At the r2SCAN level, K2CN2 in No. 12 shows an electronic dielectric constant of 2.62, a lowest optical phonon frequency at Γ of 85 cm^-1 and a highest zone-centre vibrational frequency including the LO shift of 2097 cm^-1.
At the r2SCAN level, NaGeBr3 in R3c shows an electronic dielectric constant of 3.80.
At the HSE06 level, LiBeP in P4/nmm shows an electronic dielectric constant of 7.45, a lowest optical phonon frequency at Γ of 202 cm^-1 and a highest zone-centre vibrational frequency including the LO shift of 649 cm^-1.
At the r2SCAN level, PdAsP in No. 9 shows an electronic dielectric constant of 19.83.
At the HSE06 level, SrBiO2Cl in No. 63 shows an electronic dielectric constant of 3.71, a lowest optical phonon frequency at Γ of 68 cm^-1 and a highest zone-centre vibrational frequency including the LO shift of 610 cm^-1.
According to r2SCAN, beta-NaGaO2 has an electronic dielectric constant of 2.90, a lowest optical phonon frequency of 108 cm^-1, a highest zone-centre vibrational frequency including the LO shift of 768 cm^-1 and a polar coupling factor 1/ε(∞) − 1/ε(0) of 0.182.
At the r2SCAN level, Te3SeO8 in No. 4 shows an electronic dielectric constant of 5.01.
When CuI (F-43m) is measured, the electronic permittivity is 4.84. According to r2SCAN, zinc-blende CuI has an electronic dielectric constant of 5.76.
According to r2SCAN, monoclinic NaSbS2 in C2/c has an electronic dielectric constant of 6.87, a lowest optical phonon frequency of 57 cm^-1, a highest zone-centre vibrational frequency including the LO shift of 341 cm^-1 and a Na vibrational wavenumber (in phase with its own images) of 142 cm^-1.
At the r2SCAN level, KAuS in No. 63 shows an electronic dielectric constant of 4.34, a lowest optical phonon frequency of 44 cm^-1, a highest zone-centre vibrational frequency including the LO shift of 341 cm^-1 and a K vibrational wavenumber (in phase with its own images) of 107 cm^-1.
At the r2SCAN level, AlAsO3 in Pnma shows an electronic dielectric constant of 4.62, a lowest optical phonon frequency at Γ of 126 cm^-1, a highest zone-centre vibrational frequency including the LO shift of 808 cm^-1 and an average polar-mode frequency ⟨ω⟩ of 216 cm^-1.
According to r2SCAN, Ca2CdAs2 in Cmc21 has an electronic dielectric constant of 9.24.
At the r2SCAN level, LiAu2PS4 in No. 23 shows an electronic dielectric constant of 6.69.
At the r2SCAN level, K2AuAs in No. 63 shows an electronic dielectric constant of 6.62.
According to HSE06, AlSiP in No. 44 has an electronic dielectric constant of 9.00, a lowest optical phonon frequency at Γ of 142 cm^-1 and a highest zone-centre vibrational frequency including the LO shift of 515 cm^-1.
At the r2SCAN level, scheelite-type CaMoO4 in I41/a shows an electronic dielectric constant of 3.75, a lowest optical phonon frequency of 113 cm^-1, a highest zone-centre vibrational frequency including the LO shift of 916 cm^-1 and a wavenumber span over which the real part of the dielectric function ε1 is negative, within 770 to 1250 cm⁻¹ of 102 cm^-1.
Measurements on TeO2 (alpha, tetragonal paratellurite, P41212) find an electronic permittivity of 5.38 (single crystal, along c, 300 K, FT-IR reflectance). According to r2SCAN, TeO2 in No. 62 has an electronic dielectric constant of 4.96, a lowest optical phonon frequency at Γ of -6 cm^-1 and a highest zone-centre vibrational frequency including the LO shift of 818 cm^-1.
According to r2SCAN, stannite CuZn2GaS4 has an electronic dielectric constant of 6.30, a lowest optical phonon frequency at Γ of 87 cm^-1, a highest zone-centre vibrational frequency including the LO shift of 379 cm^-1 and an average polar-mode frequency ⟨ω⟩ of 247 cm^-1.
According to HSE06+D3, claudetite II (As2O3) in No. 14 has an electronic dielectric constant of 3.50, a lowest optical phonon frequency at Γ of 19 cm^-1, a highest zone-centre vibrational frequency including the LO shift of 872 cm^-1 and an in-plane birefringence Δn of 0.018.
At the r2SCAN level, MgIn2Se4 in No. 82 shows an electronic dielectric constant of 5.85, a lowest optical phonon frequency at Γ of 67 cm^-1 and a highest zone-centre vibrational frequency including the LO shift of 303 cm^-1.
According to r2SCAN, La3In3SnTe7 in No. 146 has an electronic dielectric constant of 12.39.
At the r2SCAN level, CsSnIBr2 in No. 26 shows an electronic dielectric constant of 6.25.
At the r2SCAN level, NaSbO3 in Pm-3m shows an electronic dielectric constant of 3.69, a lowest optical phonon frequency of 96 cm^-1, a highest zone-centre vibrational frequency including the LO shift of 922 cm^-1 and a Na vibrational wavenumber (in phase with its own images) of 133 cm^-1.
According to r2SCAN, BaB2O3F2 in No. 157 has an electronic dielectric constant of 2.73, a lowest optical phonon frequency at Γ of 129 cm^-1 and a highest zone-centre vibrational frequency including the LO shift of 1191 cm^-1.